{"formula": "trigonal BiScS2", "sg": "P3m1, trigonal", "xc": "DFT-HSE06", "calculated band-gap energy [eV]": 0.00}
{"formula": "orthorhombic Mn2B3", "sg": "Cmcm, orthorhombic", "case": "FM state", "xc": "HSE12s", "calculated band-gap energy [eV]": 0.00}
{"formula": "triclinic Si4AsN3O2", "sg": "P1, triclinic", "case": "P1 ordering, 46% unlike pairs", "xc": "DFT (LDA)", "calculated band-gap energy [eV]": 3.13}
{"formula": "Hg3CdH4", "sg": "Immm", "xc": "DFT-HSE06", "calculated band-gap energy [eV]": 0.00}
{"formula": "hexagonal LuHI2", "sg": "P63/mmc, hexagonal", "xc": "DFT-HSE06", "calculated band-gap energy [eV]": 3.67}
{"formula": "Pb4Se3Te", "sg": "Cmmm", "xc": "revM06", "calculated band-gap energy [eV]": 2.12}
{"formula": "Cs2CdS2", "sg": "Ibam", "case": "-1.6% biaxial strain in the (010) plane", "xc": "DFT-HSE06", "calculated band-gap energy [eV]": 3.38}
{"formula": "orthorhombic GaAl2Si2As3", "sg": "Pmn21, orthorhombic", "xc": "DFT-HSE06", "calculated band-gap energy [eV]": 1.64}
{"formula": "orthorhombic MgNiAl2", "sg": "Cmcm, orthorhombic", "xc": "DFT-PBEsol", "calculated band-gap energy [eV]": 0.00}
{"formula": "SrTa2O6", "sg": "P4/mmm", "xc": "DFT-r2SCAN", "calculated band-gap energy [eV]": 2.66, "experiment": "SrTa2O6 (Pnma): band gap = 4.4 eV (powder, diffuse-reflection absorption spectroscopy)"}
{"formula": "monoclinic K3Pm2TbSe6", "sg": "C2/m, monoclinic", "xc": "DFT-HSE06", "remark": "4f levels left out", "calculated band-gap energy [eV]": 2.65}
{"formula": "alpha-SnS", "sg": "Pnma, orthorhombic", "xc": "r2SCAN, corrected for spin-orbit coupling", "calculated band-gap energy [eV]": 1.15, "experiment": "band gap = 1.1 eV (orthorhombic, approximate)"}
{"formula": "rhombohedral Ti2Te3", "sg": "R-3, rhombohedral", "xc": "DFT-HSE06", "calculated band-gap energy [eV]": 0.00}
{"formula": "rhombohedral PbAu3O6", "sg": "R-3, rhombohedral", "xc": "DFT-HSE06", "calculated band-gap energy [eV]": 0.80}
{"formula": "Cd3S2Se", "sg": "Pmn21", "xc": "DFT-HSE06", "calculated band-gap energy [eV]": 1.75}
{"formula": "orthorhombic RhBe2B", "sg": "Pnma, orthorhombic", "xc": "DFT-r2SCAN", "calculated band-gap energy [eV]": 0.00}